First-principles data

[PET-OMAD-S (machine-learned potential)] CsCl-type ScCu (remark: without LO-TO splitting): highest Γ-point phonon frequency = 195 cm-1
[r2SCAN+rVV10 with HSE06 band edges] Fm-3m NaF(100) on P63mc AlN(10-10): VBO (NaF − AlN) = -4.68 eV, CBO (NaF − AlN) = -1.49 eV
[HSE] tetragonal Ba3Ni2O6(101) (space group I4/mmm), thickness t = 11.4 Å (remark: doubtful): E_vac − E_CBM = 4.64 eV
[r2SCAN+U] Zn3MnO4 (space group I-42m): bandgap pressure coefficient α_P = 2.4 meV/GPa, calculated hydrostatic deformation potential of the gap (dE_g/dlnV) = -0.34 eV, calculated derivative of the smallest direct gap with respect to ln V = -0.34 eV, log-log slope of magnetic moment versus volume = 0.03, inverse volume compressibility = 142 GPa
[PBEsol+DMFT at 600 K with a fixed double counting, paramagnetic] Fe3Si (space group Pm-3n), double counting: fixed, bands: pbesol, kelvin: 600: paramagnetic DMFT band gap = 0.0 eV, DMFT mass enhancement 1/Z = 3.36, DMFT electronic specific heat coefficient per formula unit = 82.8 mJ/(mol K²), maximum persistent local magnetic moment along one axis in the paramagnetic state (DMFT) = 1.41 Bohr magnetons, largest single-axis instantaneous local moment from dynamical mean-field theory = 2.16 Bohr magnetons; vs lab value: Fe3Si (Fm-3m): band gap = 0 eV (metallic, no gap)
[r²SCAN] AgBSe2 (space group P21): E_hull = 87 meV per atom, crystal binding energy relative to isolated atoms = 3.62 eV atom⁻¹, density = 5.07 g/cm³
[HSE06 with spin–orbit coupling] junction between CdSSe (Se content 37.5%) and HgCdS (Hg content 18.75%) on a (001) InP substrate: CBO (Hg0.1875Cd0.8125S − CdS0.625Se0.375) = -0.184 eV, VBO (CdS0.625Se0.375 − Hg0.1875Cd0.8125S) = 0.175 eV, calculated band gap of CdS0.625Se0.375 = 1.74 eV, calculated band gap of Hg0.1875Cd0.8125S = 1.73 eV
[r²SCAN] triclinic Zr4TiZn7 (space group P-1): formation energy per atom = -0.23 eV atom⁻¹
[r2SCAN+rVV10] amorphous Al2O3-HfO2-SiO2-Y2O3 (molar ratio 39.1:37.7:17.4:5.8) (remark: a learned potential made the glass; this method failed its lab check; its conductivities tend to be low): Allen-Feldman thermal conductivity at 300 K = 0.944 W/m-K, thermal diffusivity coefficient at 300 K = 0.388 mm²/s
[r2SCAN with spin–orbit coupling] orthorhombic ordered Hg0.25Cd0.75S (space group Pmn2_1): S (undoped, 900 K) = -488 μV K⁻¹
[r²SCAN] Cu2NiBS4 (space group I-4): product of resistivity and electron mean free path along the least favourable axis = 160 ×10⁻¹⁶ Ω m²
[GGA-PBEsol] monoclinic ordered AgCNTe0.75S0.25 (space group Pm): directionally averaged hole effective mass (harmonic mean) = 0.452 m0, energy relative to the composition-weighted average of AgCNS and AgCNTe in their Pnnm forms = 8.110 meV per atom
[r²SCAN] CaO2 (space group I4/mmm), Ca 2p core level, reference: calcium, in space group 225: binding energy relative to the valence band maximum = 345.37 eV, core-electron binding energy shift (ΔCEBE) = -0.83 eV, ΔBE (initial-state contribution) = -3.54 eV, screening correction to the initial-state core-level shift = 2.71 eV
[HSE] diamond (carbon), (Mg_{C}–Mg_{C}) defect complex: binding energy (positive = bound) for Fermi level in the middle of the gap = 4.40 eV, binding energy (positive = bound) for Fermi level at the conduction band minimum = -0.37 eV, binding energy (positive = bound) for neutral defects = 2.42 eV
[HSE06+D3(BJ)] monoclinic Sc3Br2ClI6 (space group Cm): bulk modulus B_0 = 10 GPa
[r²SCAN] tetragonal BaCoZn2Ga (space group P4/mmm): zz component of the Ba electric-field-gradient tensor in its principal axis system = 0.31 ×10²¹ V/m², barium electric field gradient (EFG) asymmetry parameter = 0.00, Ba quadrupolar coupling constant C_Q (absolute value) = 1.74 MHz, position of the highest-frequency peak in the barium NQR spectrum = 0.870 MHz, zz component of the Co electric-field-gradient tensor in its principal axis system = 2.74 ×10²¹ V/m², cobalt electric field gradient (EFG) asymmetry parameter = 0.00
[r²SCAN] hexagonal Ta2Fe3Ir (space group P6_3/mmc): shear modulus of elasticity = 86.9 GPa, Young's modulus of elasticity = 229 GPa, Poisson's ratio = 0.32, density = 14.2 g/cm³, inverse volume compressibility = 210 GPa, universal anisotropy = 0.14
[r²SCAN] monoclinic ordered GdAgSe0.5S1.5 (space group Cm): shortest Ag–S bond length = 2.62 Å, shortest Ag–Se bond length = 2.68 Å, shortest Gd–S bond length = 2.77 Å
[r2SCAN+rVV10] CaLa2Se4 (space group P2/m): ⟨V_Bader⟩(Ca) = 14.4 Å³, ⟨V_Bader⟩(La) = 22.0 Å³, ⟨V_Bader⟩(Se) = 39.9 Å³
[r²SCAN] monoclinic Sr2NbN3 (space group C2/c): rms vibrational amplitude of Sr in the a direction at 298 K = 0.104 Å, r.m.s. amplitude of vibration of strontium parallel to the b axis at 298 K = 0.083 Å, square root of the c-axis mean-square displacement (MSD) of Sr at 298 K = 0.087 Å, rms vibrational amplitude of Nb in the a direction at 298 K = 0.067 Å, r.m.s. amplitude of vibration of niobium parallel to the b axis at 298 K = 0.068 Å, square root of the c-axis mean-square displacement (MSD) of Nb at 298 K = 0.067 Å
[r2SCAN+rVV10] triclinic MgAl2TeSe3 (space group P1): shear modulus of elasticity = 19.9 GPa, Young's modulus of elasticity = 50.9 GPa, Poisson's ratio = 0.28, density = 3.90 g/cm³, inverse volume compressibility = 37.6 GPa, universal anisotropy = 1.4
[PET-OMat-S+D3(BJ) (machine-learned potential)] 3R-indium(II) selenide, (0001) plane strained biaxially by -1%: volume = 28.9 A^3/atom
[r2SCAN+rVV10] cubic Pd3VSe4 (space group P-43m): lightness (L*) = 61, color coordinate a* = 18, b* value = -5, metric chroma C*_ab = 19
[mBEEF] cubic Ni2SnO4 (space group Fd-3m) (remark: not the ground state): total magnetic moment per atom = 0.57 μB/atom
[PET-OMAD-S (machine-learned potential)] Ag2ZnSnS4 (space group I-42m), +1.5% biaxial strain in the (001) plane: volume = 22.5 A^3/atom
[r2SCAN+U] monoclinic La2CuFeO6 (space group C2/m): E_hull = 0.0 meV per atom, density = 6.94 g/cm³
[LDA] Mg2PN3 (space group Cmc21), +0.75% uniaxial strain along [001]: calculated minimum direct band gap = 4.356 eV
[r²SCAN] hexagonal zinc(II) selenide (ZnSe) (space group P6_422): volume = 20.6 A^3/atom; vs lab value: ZnSe (F-43m): volume = 22.55 Å³/atom (diffraction)
[r2SCAN+U] triclinic Co(SO4)F (space group P-1): bulk modulus B_0 = 61 GPa
[r²SCAN] monoclinic Ru2Ir (space group Cm), 99Ru Mössbauer resonance: site-averaged isomer shift δ_IS (rel. to Ru metal) = -0.06 mm/s
[r²SCAN] hexagonal PdIn6Ge2 (space group P-62m): zz component of the Pd electric-field-gradient tensor in its principal axis system = 2.68 ×10²¹ V/m², palladium electric field gradient (EFG) asymmetry parameter = 0.00, Pd quadrupolar coupling constant C_Q (absolute value) = 42.8 MHz, position of the highest-frequency peak in the palladium NQR spectrum = 12.9 MHz, zz component of the Ge electric-field-gradient tensor in its principal axis system = 2.00 ×10²¹ V/m², germanium electric field gradient (EFG) asymmetry parameter = 0.00
[r²SCAN] Ca4Ga3 (space group R-3m): volume = 27.7 A^3/atom